Computed values

formula & symmetry & case & method & theoretical band gap [eV] & experiment \\
\hline
SrZnO₂ (strontium zinc oxide) & R3̄m, rhombohedral & +2.4% biaxial strain in the (0001) plane, other dimensions held & LC-ωPBE & 9.08 & SrZnO2 (Pnma): band gap 3.95 eV (nanostructure, optical absorption edge) \\
Li₂MgHfO₄ & P4̄m2, tetragonal & - & DFT-HSE06 & 5.31 & - \\
K₆Fe₂O₅ & Cm, monoclinic & - & DFT-HSE06 & 2.76 & - \\
RbLaO₂ & P6₃/mmc, hexagonal & - & DFT-HSE06 & 4.97 & - \\